Task: estimate the r2SCAN meta-GGA result for BiScTaO6 (P4_2nm).
Answer: ρλ along the worst axis 135 ×10⁻¹⁶ Ω m²

Q: What does r²SCAN+rVV10 give for Sr2RhPt3Bi4 (P-4m2)?
A: The DOS at the Fermi level is 0.58 per eV per atom.

Task: estimate the r²SCAN+rVV10 result for C9H8O2S (P21).
Answer: sulfur electric field gradient (V_zz) -2.04 ×10²¹ V/m², asymmetry parameter η of the S EFG tensor 0.12, size of the S NMR quadrupolar coupling C_Q 3.43 MHz and highest S NQR frequency 1.72 MHz

Q: What does r²SCAN+rVV10 give for SrSn2Te3 (P-3m1) (remark: without LO-TO splitting)?
A: The highest phonon wavenumber at q = 0 (without LO–TO splitting) is 145 cm^-1.

Task: estimate the HSE06 with spin–orbit coupling result for free carriers (electrons) in Na3CaMg3AlF14 (R-3m).
Answer: thermopower at 900 K for a doping level of 1e+18 cm⁻³ -560 uV/K, thermopower at 900 K for a doping level of 1e+19 cm⁻³ -363 uV/K and thermopower at 900 K for a doping level of 1e+20 cm⁻³ -176 uV/K

Task: estimate the HSE06 hybrid DFT result for BaGa2Sn2 (I4/mmm).
Answer: calculated energy band gap 0.00 eV

Q: What does DFT (PBEsol) give for MgNa2SnS4 (I-4) (on the lattice of MgNa2SnSe4)?
A: The nearest-neighbor distance averaged over all atoms is 2.589 angstrom and the average distance from the S site to its 4 nearest neighbors is 2.743 angstrom.

Q: What does DFT-LDA give for Ca6HfS8 (Fm-3m) (remark: doubtful: it includes the strain energy of another functional's geometry)?
A: The heat of formation is -2.20 eV per atom.

Q: What does RPBE give for K2B4O7 (P-1)?
A: The calculated energy band gap is 4.81 eV.

Task: estimate the r2SCAN meta-GGA result for Hf3Se4 (P6_3/m).
Answer: ⟨ε_2^inter⟩ (800–2500 nm) 25

Q: What does r²SCAN+U give for BaMn3(P2O7)2 (100) (P2_1/c) (top layer half a layer of MnO2, then O, from the bulk band edges)?
A: The surface ionization potential (IP) is 7.02 eV.

Task: estimate the DFT (PBEsol) result for CuMg2GaS4 (I-4).
Answer: low-frequency dielectric constant 8.3

Q: What does SevenNet-0 (machine-learned potential) give for Zr2CO (Pmma)?
A: The lowest zone-center optical phonon frequency (negative if imaginary) is 118.7 cm^-1.

Q: What does r2SCAN meta-GGA give for Y6N5 (C2/m)?
A: The reflectivity (450 nm) is 23 %, the reflectivity (550 nm) is 20 %, the reflectivity (633 nm) is 18 % and the reflectivity (650 nm) is 18 %.

When MnFe4Si3 (alloy, P63/mcm) is measured, the saturation moment per atom is 0.9523 μB (20 K, vibrating-sample magnetometry).
Task: estimate the r2SCAN meta-GGA result for MnFe4Si3 (Amm2).
Answer: magnetic moment 1.31 Bohr magnetons per atom

Task: estimate the DFT-LDA result for La3CuO6 (P2/m) (remark: doubtful: it includes the strain energy of another functional's geometry).
Answer: heat of formation -2.95 eV per atom

Q: What does r²SCAN+rVV10 with HSE06 band edges give for rhombohedral YOF(0001) on cubic BP(110), fit 3?
A: The valence band step from the substrate to the film is -2.70 eV and the conduction band step from the substrate to the film is 2.01 eV.

Q: What does r²SCAN with spin–orbit coupling give for free carriers (electrons) in Bi2MgTe4 (R-3m) (remark: The undoped crystal's own electrons and holes change the coefficient by 10 μV/K or more up to 10¹⁹ per cm³ at 600 K and up to 10¹⁹ at 900 K, and the second set's often at heavier doping and lower temperature too. Those values hang on the gap, and on giving electrons and holes the same relaxation time. r2SCAN usually makes a gap too narrow. HSE06 gives these bands a gap of 0.32 eV)?
A: The maximum PF/τ at 300 K with a Seebeck coefficient of at least 100 μV/K in magnitude is 2.3 ×10¹⁰ W/(m K² s), the maximum PF/τ at 600 K with a Seebeck coefficient of at least 100 μV/K in magnitude is 6.4 ×10¹⁰ W/(m K² s) and the maximum PF/τ at 900 K with a Seebeck coefficient of at least 100 μV/K in magnitude is 17 ×10¹⁰ W/(m K² s).

Q: What does r²SCAN+rVV10 give for PtSi2S6 (P-31m)?
A: The calculated direct band gap is 1.97 eV.

Q: What does LAK give for HfFe4Zr (F-43m) (on the lattice of HfFe4Pd)?
A: The magnetic moment is 1.17 Bohr magnetons per atom.

Q: What does HSE06 hybrid DFT give for RbInS2 (R-3m) (on the lattice of RbRhS2)?
A: The calculated direct gap E_g,dir is 4.060 eV.

Q: What does r²SCAN+rVV10 give for AlH5 (P2/m)?
A: The calculated energy band gap is 2.78 eV.

Task: estimate the r2SCAN meta-GGA result for KAsO3 (Pbcn).
Answer: K 3p PDOS per atom integrated over occupied states 6.0, centre of gravity of the occupied K 3p states with respect to the top of the valence band -10.64 eV, As 4s PDOS per atom integrated over occupied states 0.5, centre of gravity of the occupied As 4s states with respect to the top of the valence band -8.04 eV, As 4p PDOS per atom integrated over occupied states 1.3 and centre of gravity of the occupied As 4p states with respect to the top of the valence band -4.23 eV

Q: What does r2SCAN meta-GGA give for CsCd2F6 (P-31m)?
A: The magnetisation μ_0M is 0.061 T and the spin polarization P at the Fermi energy is -100 %.